Computed values

## half-Heusler TiPtGe
rSCAN results
theoretical band gap: 1.06 eV

## orthorhombic LaYAl<sub>2</sub>O<sub>6</sub> in Pmn2<sub>1</sub>, No. 31
r2SCAN results
theoretical band gap: 5.20 eV

## tetragonal Rb<sub>2</sub>ZnGeSe<sub>4</sub> in I-42m, No. 121
DD-RSH-CAM with spin-orbit coupling results
theoretical band gap: 3.26 eV

## 1T-PtS<sub>2</sub>
GW (G0W0@LDA) results
theoretical band gap: 0.79 eV
measured: band gap = 0.95 eV (layer-type structure)

## monoclinic InC<sub>2</sub>N<sub>3</sub> in Pm, No. 6
HSE06 results
theoretical band gap: 2.31 eV

## tetragonal LiTeF<sub>5</sub> in P4/n, No. 85
DD-r2SCANH with spin-orbit coupling results
theoretical band gap: 9.49 eV

## hexagonal Zr<sub>6</sub>RhPb<sub>2</sub> in P-62m, No. 189
r2SCAN results
theoretical band gap: 0.00 eV

## 3C-SiC in F-43m, No. 216, under 4 GPa pressure
HSE06@PBE results
theoretical band gap: 2.25 eV
measured: SiC (F-43m) at ambient pressure: band gap = 2.42 eV (2 K)

## cubic perovskite CsCaH<sub>3</sub>
HSE06 results
theoretical band gap: 4.29 eV

## zinc-blende ZnSe in F-43m, +3% biaxial strain in the (110) plane, other dimensions held
GW (G0W0@PBE) results
theoretical band gap: 1.97 eV
measured: unstrained ZnSe (cubic, F-43m): band gap = 2.8 eV

## tetragonal Ti<sub>3</sub>CN<sub>2</sub> in I4/mmm, No. 139, lattice parameters set to Zr<sub>3</sub>CN<sub>2</sub> values
WC results
theoretical band gap: 0.00 eV

## rhombohedral LiSbF<sub>6</sub> in R-3, No. 148
MS2 results
theoretical band gap: 5.59 eV

## tetragonal LaFeNiGe<sub>2</sub> in I-4m2, No. 119
r2SCAN results
theoretical band gap: 0.00 eV

## RhRu3 in P-6m2
PBEsol results
theoretical band gap: 0.00 eV

## CsSrBr3 in Cmcm
HSE06 results
theoretical band gap: 5.77 eV

## tetragonal MgZnTe<sub>2</sub> in P-4m2, No. 115
PBE+D3 results
theoretical band gap: 1.50 eV

## cubic Sc<sub>3</sub>CdN in Pm-3m, No. 221
r2SCAN results
theoretical band gap: 0.00 eV

## monoclinic SnIn in C2/m, No. 12, (010)-oriented surface, 11.8 Å thick film
PBEsol+SOC results
theoretical band gap: 0.00 eV
measured: bulk SnIn (phase not stated): band gap = 0 eV (a metal, no gap)

## monoclinic Tl<sub>2</sub>Au<sub>2</sub>P<sub>2</sub>Se<sub>6</sub> in C2/m, No. 12
HSE06 results
theoretical band gap: 1.61 eV

## defect chalcopyrite CdGa2Se4 in I-4, +1.5% biaxial strain in the (001) plane
HSE06 results
theoretical band gap: 2.39 eV
measured: unstrained CdGa2Se4 (I-4): band gap = 2.43 eV

## trigonal CaZn<sub>2</sub>As<sub>2</sub> in P-3m1, No. 164, under 2 GPa pressure
HSE06@PBE results
theoretical band gap: 1.30 eV

## K3BiBr6 in R3
DD-RSH-CAM with spin-orbit coupling results
theoretical band gap: 4.88 eV

## orthorhombic Ca<sub>3</sub>SiH<sub>2</sub> in Pnma, No. 62
DD-r2SCANH results
theoretical band gap: 1.06 eV

## Ag2HfF6 in P-3m1
HSE06 results
theoretical band gap: 4.45 eV

## hexagonal TaVMoP<sub>3</sub> in P-6, No. 174
PBE+rVV10L results
theoretical band gap: 0.00 eV

## orthorhombic SbAsF<sub>6</sub> in Fdd2, No. 43
HSE06 results
theoretical band gap: 6.03 eV

## tetragonal WTiC<sub>2</sub> in P-4m2, No. 115, lattice parameters set to WSiC<sub>2</sub> values
r2SCAN results
theoretical band gap: 0.00 eV

## orthorhombic SbBr<sub>3</sub> in Pnma, No. 62
HSE06 results
theoretical band gap: 3.84 eV

## TiZrC2 in P4/nmm
PBE results
theoretical band gap: 0.00 eV

## trigonal InGaAlN<sub>3</sub> in P3m1, No. 156, (0001)-plane biaxial strain: -1.6%
HSE06@PBE results
theoretical band gap: 1.91 eV

## GeBiSbTe4 in Cm, sheet, 2 layers
r2SCAN results
remark: doubtful: the gap is so narrow that the bands may be crossed or inverted
theoretical band gap: 0.03 eV
measured: bulk GeBiSbTe4 (trigonal, R-3m): band gap = 0.2 eV

## w-BAs
HSE06@PBE results
theoretical band gap: 1.77 eV
measured: BAs (cubic (zinc blende), F-43m): band gap = 1.82 eV (single crystal, 300 K, UV-visible absorption)